Calculated properties

Calculations on Sr2FeCrO8 in P-1, no. 2 with hybrid DFT (HSE06) yield a calculated least direct gap of 3.41 eV. With r2SCAN+rVV10, we obtain for KNdGeS4 in P21, no. 4 (remark: 4f levels left out) a calculated least direct gap of 2.82 eV. With hybrid DFT (HSE06), we obtain for C10H10N4 in P-1, no. 2 a calculated least direct gap of 3.47 eV and a calculated band gap with spin-orbit coupling of 3.40 eV. With hybrid DFT (HSE06), we obtain for BaCu3NbO5 in P2221, no. 17 a calculated least direct gap of 2.28 eV and a density of 5.61 g/cm³. With G0W0 from PBE, we obtain for neodymium scandate (NdScO3) in Pnma, no. 62 (on the r2SCAN structure) (remark: 4f levels left out) a calculated least direct gap of 6.72 eV. Measurements on NdScO3 (Pnma) find an optical gap of 5.52 eV (extrapolated as a direct edge, at an unstated temperature, by spectroscopic ellipsometry, on a film). Calculations on scandium(III) sulfide (Sc2S3) in Fddd, no. 70 with hybrid DFT (HSE06) yield a calculated least direct gap of 2.04 eV, a density of 2.90 g/cm³ and an energy above competing phases of -142 meV/atom. Experiment gives Sc2S3 (Fddd) a band gap of 2.8 eV and a density of 2.91 g/cm³ (orthorhombic, 298 K). With hybrid DFT (HSE06), we obtain for RbDy2Ag3Te5 in Cmcm (remark: 4f levels left out) a calculated least direct gap of 1.71 eV, a calculated band gap with spin-orbit coupling of 1.38 eV and a calculated least direct gap with spin-orbit coupling of 1.53 eV. Calculations on C22H4F10N4O2 in P-1, no. 2 with hybrid DFT (HSE06) yield a calculated least direct gap of 3.35 eV and a calculated band gap with spin-orbit coupling of 3.08 eV. With hybrid DFT (HSE06), we obtain for AgF in P63/mmc a calculated least direct gap of 2.08 eV and a calculated band gap with spin-orbit coupling of 1.42 eV. In the lab, AgF (Fm-3m) shows a smallest direct gap of 4.63 eV (single crystal, direct transition at zone centre) and a band gap of 2.8 eV (4.8 K). Calculations on Na4Be(NH2)6 in Fdd2, no. 43 with hybrid DFT (HSE06) yield a calculated least direct gap of 3.67 eV and a calculated band gap with spin-orbit coupling of 3.67 eV. Calculations on C2H10Cl2N2Pt in P4/mnc, no. 128 with hybrid DFT (HSE06) yield a calculated least direct gap of 1.89 eV, a calculated band gap with spin-orbit coupling of 1.88 eV and a calculated least direct gap with spin-orbit coupling of 1.88 eV. Calculations on MgCdO2 in R-3m with hybrid DFT (HSE06) yield a calculated least direct gap of 3.48 eV. Calculations on Ca4Al2Si2O11 in C2, no. 5 with GW (G0W0 from r2SCAN) yield a calculated least direct gap of 7.82 eV, a quasiparticle weight at valence top of 0.80 and a quasiparticle weight at conduction bottom of 0.86. With hybrid DFT (HSE06), we obtain for ScGeAsTe4 in Pnma, no. 62 a calculated least direct gap of 0.59 eV. Calculations on CoAlIrO6 in P-31c, no. 163 with hybrid DFT (HSE06) yield a calculated least direct gap of 1.17 eV. Calculations on K2AgNiCl6 in I4/m, no. 87 with hybrid DFT (HSE06) yield a calculated least direct gap of 1.04 eV.